Crystal  Space group  Case  Method  Remark  Calculated electronic band gap [eV]  expt.
Ca3FeAlZr2SiO12  I-42d  -  HSE06  -  4.46  -
Dy6CrSi2S14  P1  -  HSE06  4f levels left out  1.72  -
MgPd2Cu  P4/mmm  -  r2SCAN  -  0.00  -
ZrTa2Sn  Cmcm  -  r2SCAN  -  0.00  -
RaFeRuO6  P312  -  r²SCAN+U  -  0.38  -
Mg3ScN3  R-3m  -  r2SCAN  -  1.69  -
Yb2O2S  P-3m1  at p = 3 GPa  HSE06  4f levels left out  4.23  -
Ni4Au  C2/m  on the lattice of Pt4Au  HSE06  -  0.00  -
zircon-type HfSiO4  -  ε_biax = +2% in the (100) plane  RS-DDH  -  7.92  unstrained HfSiO4 (amorphous): band gap = 6.0 eV
YbMnO3  P63cm  -  HSE06  -  2.61  optical gap = 1.35 eV (powder, absorption edge)
Sr3WN4  Pbca  -  r2SCAN  -  2.79  -
Cs2CaZnF6  P-3m1  -  HSE06  -  7.38  -